formula & symmetry & system & theory & mean atomic volume [Å^3/atom] & observed \\
\hline
trigonal Na$_{2}$LiFeH$_{6}$ & No. 164 & - & DFT (LDA) & 10.2 & - \\
monoclinic Bi$_{14}$O$_{20}$(SO$_{4}$) & No. 8 & - & DFT (r2SCAN) & 16.8 & - \\
triclinic YGe$_{3}$N$_{3}$ & No. 1 & - & DFT (r2SCAN) & 15.5 & - \\
monoclinic ZnGeF$_{4}$ & No. 15 & - & r²SCAN+rVV10 & 13.6 & - \\
monoclinic C$_{2}$H$_{12}$Ga$_{2}$N$_{2}$ & No. 14 & at 8 GPa & rVV10 & 7.2 & - \\
rhombohedral YSc$_{3}$C$_{2}$ & No. 166 & - & DFT (r2SCAN) & 19.1 & - \\
1T-titanium disulfide & - & - & r²SCAN+D3(BJ) & 19.1 & volume = 19.14 Å³/atom (diffraction) \\
K3Te4O12 & P4/mmm & - & DFT (r2SCAN) & 13.5 & - \\
orthorhombic V$_{12}$NiSn$_{3}$ & No. 47 & - & DFT (r2SCAN) & 14.9 & - \\
Hg0.371Zn0.629Te & F-43m & random alloy & r²SCAN+rVV10 & 30.4 & - \\
orthorhombic PtTeSe & No. 31 & - & MACE-MPA-0 (machine-learned potential) & 23.8 & - \\
Pb4CdS2Se3 & R-3m & - & AM05+U & 26.2 & - \\
YTi2As3 & I4/mmm & - & SevenNet-l3i5 (machine-learned potential) & 19.9 & - \\
orthorhombic Sc$_{3}$Co$_{2}$Ga$_{9}$ & No. 71 & - & DFT (r2SCAN) & 15.7 & - \\
rhombohedral Sn$_{2}$Si$_{5}$C$_{4}$Ge$_{3}$ & No. 160 & at 1 GPa & r²SCAN+rVV10 & 16.2 & - \\
orthorhombic MnBAsO & No. 26 & at 12 GPa & DFT (PBEsol) & 11.5 & - \\